compound	space group	case	functional	remark	result	experimental value
MgPd6Al	P4/mmm	-	r²SCAN	-	colour CIELAB (L*) 83; colour CIELAB (a*) -2; colour CIELAB (b*) 0.00; colour CIELAB (C*) 2	-
VSn3S3Se5	Pm	-	r2SCAN+D3(BJ)	-	magnetic moment 0.08 μB/atom	-
C10H22N4O8	P1	-	r2SCAN+rVV10	-	volume 8.0 Å³/atom	volume 8.71 Å³/atom (293 K, diffraction)
C2H3N5O2	P21/c	-	HSE06	-	theoretical band gap 4.82 eV	-
AcScTeO6	P312	-2% uniaxial strain along [0001]	PBEsol+D3(BJ)	-	lowest optical phonon at the zone centre (negative if imaginary) 70.64 cm⁻¹	-
Ba2Pd6SnSb	C2/m	119Sn Mössbauer spectrum	r²SCAN	-	isomer shift against CaSnO3 or SnO2 (Sn) 1.67 mm/s; quadrupole splitting (Sn) 1.68 mm/s; field gradient Vzz (Sn) -19.3 ×10²¹ V/m²; field gradient's asymmetry (Sn) 0.53	-
SrNbO3	Imma	-	r²SCAN	-	plasma frequency 4.76 eV; rms Fermi velocity 6.81 ×10⁵ m/s; resistivity times mean free path 14.7 ×10⁻¹⁶ Ω m²; lowest plasma frequency 4.72 eV; highest plasma frequency 4.81 eV; resistivity times mean free path along best axis 14.5 ×10⁻¹⁶ Ω m²	-
BaLa2In3	P4/mmm	-	r²SCAN	-	field gradient Vzz (Ba) -5.29 ×10²¹ V/m²; field gradient's asymmetry (Ba) 0.00; quadrupole coupling size (Ba) 30.2 MHz; highest NQR line (Ba) 15.1 MHz; field gradient Vzz (La) 4.63 ×10²¹ V/m²; field gradient's asymmetry (La) 0.00	-
β-Si3N4	P63/m	Si on N's site next to interstitial O	HSE06	Si_N–O_i(+1) can rearrange into a lower defect; the host may rearrange around Si_N–O_i(+1); Si_N–O_i can rearrange into a lower defect	transition level above valence band (+1/-1) 2.29 eV; transition level below conduction band (+1/-1) 3.49 eV	-
TiAl/In2AsP(110) interface	-	-	r²SCAN	-	interface energy 0.20 J/m²	-
Sr2CuInO3S	P4/nmm	-	r²SCAN	-	volume 16.2 Å³/atom	-
Ca2PdGa3	Cm	-	r²SCAN	-	width of hyperbolic range 0.00 eV; mean interband ε2 from 800 to 2500 nm 34	-